HSE06 hybrid DFT run on K₃NaSeSCO₃ (P3m1, trigonal) finished: calculated E_gap = 2.83 eV
HSE06 hybrid DFT run on BiAgSTe (R3m, rhombohedral) finished: calculated E_gap = 1.07 eV
r²SCAN+U+rVV10 run on CrTlI₄ (C2/c, monoclinic) finished: calculated E_gap = 1.06 eV
r²SCAN+U run on Ti₃Fe₂P₆O₂₄Te (P1, triclinic) finished: calculated E_gap = 0.76 eV
HSE06 hybrid DFT run on NbTaLi₂O₆ (R3, rhombohedral) finished: calculated E_gap = 5.11 eV
HSE06 hybrid DFT run on SrHfF6 (Cmme) finished: calculated E_gap = 9.64 eV
r²SCAN+D3(BJ) run on CaF₂ (Fm3̄m, cubic), relaxed from Immm finished: calculated E_gap = 7.92 eV [measured: band gap 12.5 eV]
HSE06 hybrid DFT run on BeEu₃O₅ (Pnma, orthorhombic) finished: calculated E_gap = 0.53 eV
HSE06 hybrid DFT run on PbGe₃Te₄ (R3m, rhombohedral) finished: calculated E_gap = 0.87 eV
HSE06 hybrid DFT run on P (P3̄m1, trigonal) finished: calculated E_gap = 0.81 eV [measured: P (black phosphorus (orthorhombic), Cmce): band gap 0.33 eV (4.4 K, scanning tunneling spectroscopy)]
HSE06 hybrid DFT run on TiTa₂O₆ (Cm, monoclinic) finished: calculated E_gap = 0.91 eV
optB88-vdW run on In3GaAl2Sb6 (Pmm2) (remark: doubtful: the gap is so narrow that the bands may be crossed or inverted) finished: calculated E_gap = 0.13 eV
HSE06 hybrid DFT run on Sn3AsTe2 (C2/c) finished: calculated E_gap = 0.00 eV
HSE12 run on Rh₂FeGe, (100) thin film, with a thickness of about 8 Å, orientation given in the ordered crystal's own axes finished: calculated E_gap = 0.00 eV
BEEF-vdW run on ordered Ta₀.₂₅Nb₀.₇₅Cr₂ (P4̄m2, tetragonal) finished: calculated E_gap = 0.00 eV
HSE06 hybrid DFT run on GaO₂H (Pmn2₁, orthorhombic) finished: calculated E_gap = 3.60 eV [measured: GaO2H (α, orthorhombic, Pnma): optical gap 5.27 eV (direct allowed, sol-gel film on quartz annealed at 300 C, UV-VIS absorption)]
HSE06 hybrid DFT run on Sn₂Ca₃O₇ (Cmcm, orthorhombic) finished: calculated E_gap = 4.23 eV
HSE06 hybrid DFT run on Sc₂ZnGeS₆ (P2₁/c, monoclinic) finished: calculated E_gap = 2.79 eV
HSE06 hybrid DFT run on ZnF₂ (Cmce, orthorhombic) finished: calculated E_gap = 6.53 eV [measured: ZnF2 (P42/mnm): band gap 7.0 eV]
HSE06 hybrid DFT run on Au₄Pd₂Ti (C2/m, monoclinic) finished: calculated E_gap = 0.00 eV
HSE06 hybrid DFT run on Pu₃UBa₄O₁₂ (C2/m, monoclinic) finished: calculated E_gap = 0.64 eV
HSE06 hybrid DFT run on Au₂GdLaGe₂ (P3m1, trigonal) finished: calculated E_gap = 0.00 eV
HSE06 hybrid DFT run on RhGaS₃ (Pnma, orthorhombic) finished: calculated E_gap = 2.68 eV
r2SCAN meta-GGA run on Y3ScS6 (P21/m) finished: calculated E_gap = 1.33 eV
HSE06 hybrid DFT run on SnGeO₃ (P2₁/c, monoclinic) finished: calculated E_gap = 2.86 eV
HSE06 hybrid DFT run on ordered Ga₀.₄Al₀.₆N (R3m, rhombohedral), -2.4% biaxial strain parallel to (0001) finished: calculated E_gap = 4.15 eV [measured: Ga0.4Al0.6N (alloy, P63mc): band gap 5.0 eV (film, 10 K, band-edge photoluminescence peak)]
HSE06 hybrid DFT run on PuMgCsSe₃ (Cmcm, orthorhombic) finished: calculated E_gap = 2.83 eV
HSE06 hybrid DFT run on Mn₃O₅F (C2/m, monoclinic) finished: calculated E_gap = 0.12 eV
B1WC run on CdZnAu₄Si₂Se₈ (Pm, monoclinic) finished: calculated E_gap = 1.73 eV
GGA-PBEsol run on InSc₂YN₄ (P4/mmm, tetragonal), +1% biaxial strain parallel to (001) finished: calculated E_gap = 0.24 eV
optB88-vdW run on SnAu₄GeSb₂ (Imma, orthorhombic) finished: calculated E_gap = 0.00 eV
r²SCAN+D3(BJ) run on Sn₃GeS₂Se₆ (P3m1, trigonal), -1.6% biaxial strain parallel to (0001) (remark: doubtful: the gap is so narrow that the bands may be crossed or inverted) finished: calculated E_gap = 0.14 eV